Mo5 Ta1 Zr2 in I4/mmm, #139 by PET-OMAD-S (machine-learned potential) -> bulk elastic modulus 177 GPa
F6 K1 Tl2 W1 in P21/c, #14 by r2SCAN+U -> T_Curie 0.65 K, mean-field critical temperature 0.83 K, Curie-Weiss temperature θ_CW 0.83 K, energy width of the spin-wave spectrum 0.23 meV, spin-wave exchange stiffness D 0.94 meV Å², A_ex 0.01 pJ/m
ZnAl2C2 in I-42d by DFT (r2SCAN) -> formation enthalpy 0.2 eV/atom
C3 Hf1 Ta1 V1(110) surface in I4mm, #107, t_film = 8.8 Å by SOGGA (remark: doubtful: it includes the strain energy of another functional's geometry) -> γ_surf 1.6 J/m^2
Al1 N8 Ti7 in Fm-3m, #225, neutral vacant Ti site, Ti-rich growth, Wyckoff site 4b at x = 0.5, y = 0.5, z = 0.5 by DFT (r2SCAN) -> formation energy without structural relaxation 3.14 eV, change in total magnetic moment 0.0 Bohr magnetons
Bi1 La1 O6 Ti2 in I4mm, #107 by DFT-PBEsol -> formation enthalpy -2.6 eV/atom
Sc8OsAg2 in C2/m by DFT (r2SCAN) -> N(E_F) 0.30 per eV per atom
Fe3 Ru1 Ta2 in P63/mmc, #194 by DFT (r2SCAN) -> d ln μ/d ln V of the magnetic moment μ 1.71, bulk modulus (K) 198 GPa
Ge1 Pd2 Si1 Sr1 in I4mm, #107 by DFT (r2SCAN) -> resistivity × MFP, worst axis 12.2 ×10⁻¹⁶ Ω m²
KEu(SO4)2 in P-3m1 by r2SCAN shifted to the HSE06 gap -> n(E ⊥ c) at 589 nm 1.68, refractive index for 589 nm light polarised parallel to the c-axis 1.71
In5 Mg1 Sr6 in Immm, #71 by DFT (r2SCAN) -> C44 28.6 GPa, C55 9.1 GPa, C66 30.8 GPa
Al1 In2 Sb3 in I-4m2, #119 by DFT (r2SCAN) -> volume per atom 33 Å³ per atom
protactinium tetrachloride (PaCl4) in I41/a, #88 by r2SCAN+rVV10 -> volume per atom 26 Å³ per atom [lab value: PaCl4 (I41/amd): volume 26.25 Å³/atom (diffraction)]
In1 Sb3 in Amm2, #38 by r2SCAN+rVV10 -> volume per atom 30 Å³ per atom
Ta2Ni(110)/rhombohedral GeTe(11-20) by r2SCAN+rVV10 -> shortest distance across the interface 2.61 Å, dipole-induced potential shift at the interface -0.897 eV
Fe3 Ru1 Sc2 in P63/mmc, #194 by DFT (r2SCAN) -> electric field gradient V_zz at Sc 0.36 ×10²¹ V/m², quadrupole asymmetry parameter for scandium 0.00, Sc quadrupolar coupling magnitude 1.90 MHz, Sc NQR frequency ν_NQR (highest line) 0.408 MHz, electric field gradient V_zz at Fe -4.92 ×10²¹ V/m², quadrupole asymmetry parameter for iron 0.21
Pm-3n V3Ge(100) on P21/m TiS3(001) by r2SCAN+rVV10 with HSE06 band edges (remark: this method failed a lab check: a barrier's change between two metals on one substrate) -> electron barrier height 0.06 eV, hole barrier height 1.02 eV
B2 O6 Sn1 Zr1 in R-3, #148 by DFT (r2SCAN) -> formation enthalpy -2.6 eV/atom
La6Pt2In in C2/m by DFT (r2SCAN) -> N_5d(E_F) of La in states/(eV·La atom) 0.86, N_4f(E_F) of La in states/(eV·La atom) 0.11, N_5d(E_F) of Pt in states/(eV·Pt atom) 0.13, N_5s(E_F) of In in states/(eV·In atom) 0.017, N_5p(E_F) of In in states/(eV·In atom) 0.48
C7H9N2NaO6 in P-1, #2 by r2SCAN+rVV10 -> B/G ratio 2.28, longitudinal sound velocity 4.68 km/s, S-wave velocity V_S 2.46 km/s, Debye sound velocity v_D 2.75 km/s, Debye temperature 392 K, minimal lattice thermal conductivity (k_min) 1.2 W m⁻¹ K⁻¹
tin sesquisulfide (Sn2S3) in P21/m, #11 by rSCAN (remark: doubtful: it includes the strain energy of another functional's geometry) -> formation enthalpy -0.4 eV/atom [lab value: Sn2S3 (Pnma): formation enthalpy -254.5 kJ/mol (powder, 298 K, Knudsen effusion mass loss)]
Cd1 Mn1 Te3 Zn1 in Imm2, #44 by DFT (r2SCAN) -> Néel transition temperature 84 K, mean-field critical temperature 207 K, Curie-Weiss temperature θ_CW -213 K, energy width of the spin-wave spectrum 22 meV, maximum spin-wave velocity 10 km/s
O8 V3 Zn2 in P63mc, #186 by r2SCAN+U -> effective density of states in the valence band at 300 K 5.6e+20 cm^-3, separation of the two highest valence bands in the VBM spin channel 0.00 eV, magnitude of the VBM offset between spin channels 1.21 eV
FeCoIr4 in Cmc21 by DFT (r2SCAN) -> plasma frequency 3.48 eV, rms band velocity at the Fermi level 2.52 ×10⁵ m/s, electrical resistivity times electron MFP 11.9 ×10⁻¹⁶ Ω m², ħω_p,min 1.72 eV, largest principal value of ω_p 5.25 eV, resistivity–mean free path product along the best axis 5.92 ×10⁻¹⁶ Ω m²